ordered Sc<sub>0.25</sub>Ga<sub>0.75</sub>N (space group Cm, No. 8), gallium-on-nitrogen antisite defect, Wyckoff position 2a at (0.31, 0, 0.3), chemical potentials most favourable to the defect; r2SCAN with HSE06 band edges (remark: further charges may be stable); E<sub>form</sub> at the VBM (q = +1): 2.15 eV; E<sub>form</sub> at the VBM (q = 0): 4.10 eV; E<sub>form</sub> at the VBM (q = -1): 6.64 eV
IrAgCu<sub>2</sub> (space group P4/mmm, No. 123), under an applied pressure of 10 GPa; HISS (remark: without LO-TO splitting); top zone-centre optical mode: 249 cm⁻¹
La<sub>2</sub>Ni<sub>2</sub>O<sub>5</sub> (space group C2/c, No. 15); r2SCAN+U; AFM–PM transition temperature T<sub>N</sub>: 79 K; mean-field critical temperature: 130 K; T<sub>CW</sub>: -52 K; magnon bandwidth: 44 meV; maximum spin wave speed c<sub>max</sub>: 13 km/s; magnon velocity (minimum): 9.1 km/s
Sr2HgIrO6 (space group R-3); r2SCAN shifted to the HSE06 gap; ordinary refractive index at 589 nm: 3.52; n (E ∥ c, λ = 589 nm): 3.44
NbCoSi (space group F-43m, No. 216); PET-OMat-S (machine-learned potential); polycrystalline longitudinal sound velocity: 7.057 km/s; isotropic aggregate V<sub>S</sub>: 3.781 km/s; Debye temperature (elastic): 509.8 K
Hf<sub>6</sub>RuIr<sub>5</sub> (space group P2/m, No. 10); r2SCAN; V<sub>zz</sub> at the Ru nucleus: 5.19 ×10²¹ V/m²; η of the EFG at Ru: 0.46; size of the Ru NMR quadrupolar coupling C<sub>Q</sub>: 57.7 MHz; Ru NQR frequency ν<sub>NQR</sub> (highest line): 16.7 MHz
CaYRh4Ge4 (space group P4/mmm); r2SCAN; real relative permittivity (n² − k²) at 633 nm: -1.2; imaginary part of the dielectric function at 633 nm: 17
LiCoN (space group Pmn2<sub>1</sub>, No. 31), +1.5% equibiaxial strain in (010); PBEsol+DMFT; largest long-lived d-shell local moment in the paramagnetic state: 0.277 Bohr magnetons; highest instantaneous on-site magnetic moment of the d electrons: 1.581 Bohr magnetons; effective mass enhancement: 1.474
Sc2SnTe4 (space group Pnma); r2SCAN+rVV10; bulk modulus K: 43 GPa
lanthanum tantalate (LaTaO<sub>4</sub>) (space group I4<sub>1</sub>/amd, No. 141), lattice parameters set to LaVO<sub>4</sub> values; PET-OMat-S (machine-learned potential) (remark: without LO-TO splitting); top zone-centre optical mode: 924 cm⁻¹ [observed: unstrained LaTaO4 (P21/c): highest zone-centre phonon 832 cm⁻¹ (polycrystal, 97.5% dense, infrared reflectivity fit)]
Ba<sub>2</sub>HfO<sub>2</sub>S<sub>2</sub> (space group I4/mmm, No. 139); r2SCAN; E above hull: 87 meV/atom; cohesive energy of the solid: 6.08 eV per atom; ρ: 6.20 g/cm³; formation energy E<sub>f</sub> calculated with spin–orbit coupling (SOC): -2.928 eV per atom
ReCl3 (space group R-3m); PBE (remark: it relaxed far from the starting structure); calculated energy gap: 1.09 eV
Zn<sub>2</sub>In<sub>2</sub>Ga<sub>15</sub> (space group R-3m, No. 166); r2SCAN; mean Zn Bader volume: 17.9 Å3; mean In Bader volume: 24.0 Å3; mean Ga Bader volume: 19.3 Å3
La<sub>8</sub>Ge<sub>3</sub>PTe<sub>4</sub> (space group R-3m, No. 166); r2SCAN+rVV10; unscreened plasma energy of the conduction electrons: 2.34 eV; minimum unscreened ħω_p over polarizations: 2.25 eV; position of the lowest plasmon resonance: 0.59 eV; energy width of the transparent range above the plasmon: 0.02 eV; solar absorptance at zero transmittance: 66 %; daylight transmittance of a 10 nm film: 48 %
Y<sub>2</sub>Ni<sub>6</sub>SiB (space group R-3m, No. 166); r2SCAN; closest Ni–B contact distance: 1.92 Å; closest Ni–Si contact distance: 2.32 Å; closest Y–Ni contact distance: 2.83 Å
BaPtSb(10-11) (space group P-6m2, No. 187), terminated by Pt over Ba and, on the other side, terminated by Sb over Ba; r2SCAN+rVV10; average surface energy of the two slab faces: 0.80 J/m2; average tensile surface stress (τ<sub>11</sub> + τ<sub>22</sub>)/2: 0.3 N/m
Ti<sub>2</sub>FeCo<sub>2</sub>IrAl<sub>2</sub> (space group P-4m2, No. 115); r2SCAN; net magnetic moment μ: 0.04 Bohr magnetons per atom
orthorhombic samarium chromite; r2SCANh (remark: 4f levels left out); E<sub>g</sub> (r2SCANh): 3.88 eV; minimum direct gap minus fundamental gap from r2SCANh: 0.07 eV
ordered Mg<sub>0.25</sub>Zn<sub>0.75</sub>Se<sub>0.25</sub>Te<sub>0.75</sub> (space group P3m1, No. 156); PBEsol; lowest zone-center optical phonon frequency (negative if imaginary): 31.39 cm⁻¹
PdPtOCl<sub>2</sub> (space group C2/c, No. 15); r2SCAN; cell length a: 9.094 Å; cell parameter along the b axis: 9.145 Å; lattice parameter c: 6.640 Å; ρ: 6.312 g/cm³; mean nearest-neighbor separation: 2.144 Å; β (conventional cell): 132.3 degrees
ScZr5N6 (space group C2/m), (131) surface; the study of adsorption in HSE06+D4 (starting from r2SCAN's structures); adsorption energy of oxygen from HSE06 with the D4 dispersion correction: -0.95 eV
K2Ce2PuS6 (space group C2/m); r2SCAN+rVV10; DOS(E<sub>F</sub>): 1.12 per eV per atom
Sc<sub>2</sub>Mg (space group I4/mmm, No. 139); r2SCAN; enthalpy of formation: -0.03 eV per atom
Ni2TiO4 (space group Fd-3m); r2SCAN; m<sub>e</sub>*: 2.19 m_e